Calculated properties

crystal & space group & case & theory & remark & result & expt. \\
\hline
AlGaN (Al fraction 0.4375)/AlN heterojunction on a (0001) AlN substrate & - & - & HSE06+SOC & - & band offset CBM(AlN) − CBM(Al₀.₄₃₇₅Ga₀.₅₆₂₅N) 0.896 eV; theoretical band gap of Al₀.₄₃₇₅Ga₀.₅₆₂₅N 4.265 eV; theoretical band gap of AlN 5.636 eV & - \\
Cl4 Cs2 Yb1 & #139 & - & r²SCAN+rVV10 & - & rms displacement of Cs along c at 298 K 0.144 angstrom; rms thermal displacement of Cs atoms normal to the c axis at 298 K 0.185 angstrom; rms displacement of Yb along c at 298 K 0.137 angstrom; rms thermal displacement of Yb atoms normal to the c axis at 298 K 0.108 angstrom; rms displacement of Cl along c at 298 K 0.171 angstrom; rms thermal displacement of Cl atoms normal to the c axis at 298 K 0.186 angstrom & - \\
Ba2 Ca1 O6 Os1 & #225 & - & r2SCAN & - & atomic volume 15 Å^3/atom & volume = 14.60 Å³/atom (diffraction) \\
ScCoP & Pnma & - & r2SCAN & - & principal EFG component V_zz at the Sc site -1.31 ×10²¹ V/m²; asymmetry parameter η of the Sc EFG tensor 0.51; Sc quadrupolar coupling constant C_Q (absolute value) 6.96 MHz; highest-frequency Sc NQR line 1.45 MHz; principal EFG component V_zz at the Co site 4.38 ×10²¹ V/m²; asymmetry parameter η of the Co EFG tensor 0.37 & - \\
In1 La1 Mn1 Te3 & #62 & - & r2SCAN & - & magnetic transition temperature (MFA) 175 K; θ_CW -239 K; spin-wave bandwidth 20 meV & - \\
Au1 Ca2 Cu1 & #11 & - & r2SCAN & - & principal EFG component V_zz at the Cu site -3.38 ×10²¹ V/m²; asymmetry parameter η of the Cu EFG tensor 0.91; Cu quadrupolar coupling constant C_Q (absolute value) 18.0 MHz; highest-frequency Cu NQR line 10.2 MHz & - \\
Pt1 Sn1 Te8 Zr2 & #156 & - & HSE12 & - & theoretical bandgap 0.0 eV & - \\
Nb1 O6 Sc1 Sr2 & #127 & - & PBEsol & - & ΔE relative to the I4/m configuration 56.42 meV/atom; harmonic mean of the directional hole effective masses 0.959 mₑ & - \\
Ga2 Nb11 O18 & #2 & - & HSE06 & - & theoretical E_g^dir 0.62 eV & - \\
Pd6 Sc1 Tl1 & #123 & - & r2SCAN & - & D(E_F) 0.55 per eV per atom & - \\
B4 Mn2 Sc1 & #71 & - & r2SCAN & metallic, and in good metals electrons carry most of the heat & ratio of bulk to shear moduli (K/G) 1.04; longitudinal wave velocity 9.45 km/s; sound velocity v_T (shear mode) 6.13 km/s; mean sound speed 6.73 km/s; Debye characteristic temperature 957 K; lower limit of lattice thermal conductivity 2.8 W/mK & - \\
Al2 Cu2 Se3 Te1 & #5 & conduction electrons & HSE06+SOC & - & maximum S²σ/τ at 600 K for abs(S) ≥ 100 μV/K 4.5 ×10¹⁰ W/(m K² s); maximum S²σ/τ at 900 K for abs(S) ≥ 100 μV/K 8.8 ×10¹⁰ W/(m K² s) & - \\